{"compound": "rhombohedral BaTiO3", "space_group": "R3m", "system": "+0.5% biaxial strain in the (0001) plane", "method": "r2SCAN", "energy relative to the unstrained cell [meV/atom]": 0.476, "mean in-plane stress, positive in tension [GPa]": 1.599}
{"compound": "BaNiP2", "space_group": "Cmcm", "method": "r2SCAN", "density [g/cm³]": 4.32, "energy above competing phases [meV/atom]": 17, "cohesive energy [eV/atom]": 4.29}
{"compound": "brownmillerite barium indate", "system": "under uniaxial strain of -1.5% in the [100] direction", "method": "HSE06@PBE", "theoretical smallest direct gap [eV]": 2.317, "measured": "Ba2In2O5 (Ima2): optical gap 2.94 eV (at an unstated temperature, by diffuse reflectance spectroscopy, on a polycrystal)"}
{"compound": "NiCr2Se3S", "space_group": "Cm", "method": "r2SCANh", "band gap by r2SCANh [eV]": 1.09, "excess of the least direct gap over the band gap by r2SCANh [eV]": 0.00}
{"compound": "Y2CrO5", "space_group": "Pnma", "method": "r2SCAN+U", "largest atomic moment [μB]": 1.57, "magnetisation [T]": 0.00, "lead of parallel spins over the best other order [meV per magnetic atom]": -0.9}
{"compound": "TaWNb2", "space_group": "Fm-3m", "system": "at the lattice parameters of TaWMo2", "method": "r2SCAN", "electron-phonon coupling constant λ": 0.624, "electrons' mean free path at 300 K [nm]": 6.719}
{"compound": "K2SO3 (potassium sulfite)", "space_group": "P-3m1", "method": "r2SCAN+rVV10", "density [g/cm³]": 2.53, "energy above competing phases [meV/atom]": 89, "cohesive energy [eV/atom]": 4.15}
{"compound": "K3La2Ta3O12", "space_group": "P1", "method": "r2SCAN", "volume [Å³/atom]": 14.6}
{"compound": "BaF2", "space_group": "Fm-3m", "system": "on the lattice of PbF2", "method": "PBE", "mean electron effective mass [m_e]": 0.48}
{"compound": "6H-silicon carbide", "space_group": "P6_3mc", "method": "PBEsol", "remark": "without LO-TO splitting", "highest zone-center phonon frequency [cm-1]": 936, "measured": "SiC (3C (zinc blende), F-43m): highest zone-centre phonon 797.5 cm⁻¹ (292 K, FTIR reflectance)"}
{"compound": "1T-tin disulfide", "system": "nanosheet, 3L", "method": "r2SCAN+D3(BJ)", "remark": "doubtful: it includes the strain energy of another functional's geometry", "cleavage energy [J/m2]": 0.29}
{"compound": "ThCr2B6", "space_group": "Immm", "method": "PBEsol, quasi-harmonic to first order", "mean linear thermal expansion at 300 K by PBEsol [10⁻⁶/K]": 5.4, "mean linear thermal expansion from 300 to 1000 K by PBEsol [10⁻⁶/K]": 7.4, "mean Grüneisen parameter at 300 K by PBEsol": 1.42, "thermal pressure coefficient at 300 K by PBEsol [MPa/K]": 4.09}